r2SCAN+rVV10 run on In(101)/tungsten carbide-structured TaN(10−10) finished: work of separation = 1.24 J/m², work of adhesion (at most twice the metal's surface energy) = 1.03 J/m², contact angle = 0 degrees, spacing = 2.34 Å
DFT (r2SCAN) run on NaHg6In (Cmmm, #65) finished: plasma frequency = 5.31 eV, rms Fermi velocity = 9.56 ×10⁵ m/s, resistivity times mean free path = 17.6 ×10⁻¹⁶ Ω m², lowest plasma frequency = 5.20 eV, highest plasma frequency = 5.44 eV, resistivity times mean free path along best axis = 17.1 ×10⁻¹⁶ Ω m²
DFT (PBEsol) run on Li2TlICl2 (I-42m, #121) finished: mean electron effective mass = 0.46 electron masses
r2SCAN+rVV10 run on Li2UCl6 (P-31c, #163) finished: electron mass (in the ab plane) = 38 m_e
r2SCAN with HSE06 band edges run on BaHfSi3O9 (P-6c2, #188), barium monovacancy, growth conditions giving the lowest defect formation energy (remark: further charges may be stable) finished: formation energy with Fermi level at valence band top (charge -1) = 5.60 eV, formation energy with Fermi level at valence band top (charge -2) = 7.41 eV
r2SCAN+U+rVV10 run on CsMnAcBr6 (P-31c, #163) finished: field gradient Vzz (Cs) = -2.33 ×10²¹ V/m², field gradient's asymmetry (Cs) = 0.00, quadrupole coupling size (Cs) = 0.193 MHz, highest NQR line (Cs) = 0.041 MHz, field gradient Vzz (Mn) = -0.59 ×10²¹ V/m², field gradient's asymmetry (Mn) = 0.00
HSE06+D3 run on V4O7 (P-1) finished: lattice constant a = 5.480 Å, lattice constant b = 6.779 Å, lattice constant c = 6.907 Å, cell angle α = 63.56 degrees, cell angle β = 71.48 degrees, cell angle γ = 76.38 degrees [experiment: a = 5.504 Å (four-circle X-ray diffraction, on the paper's own axes)]
r2SCAN+rVV10 run on Ge0.46Se0.27Si0.17Te0.1 glass (remark: a learned potential made the glass) finished: mean Born charge (Ge) = 0.94 e, mean Born charge (Se) = -1.89 e, mean Born charge (Si) = 1.31 e, mean Born charge (Te) = -1.32 e
r2SCAN with spin–orbit coupling run on SrAg2S2 (I41/amd) finished: valence spin splitting = 0.00 meV, valence spin splitting coefficient α = 0.00 eV Å, conduction spin splitting = 0.00 meV, conduction spin splitting coefficient α = 0.00 eV Å
DFT (r2SCAN) run on Ta2MoZn (P4/mmm) finished: mean Bader charge (Ta) = 0.65 e, mean Bader charge (Mo) = -0.60 e, mean Bader charge (Zn) = -0.71 e
r2SCAN+rVV10 run on Cr2SnBi4 (P4/mbm) finished: density = 9.78 g/cm³, energy above competing phases = 137 meV/atom, cohesive energy = 2.88 eV/atom, states at Fermi level = 0.51 per eV per atom
DFT (r2SCAN) run on Chevrel-phase TmMo6S8 finished: resistivity times mean free path along worst axis = 101 ×10⁻¹⁶ Ω m²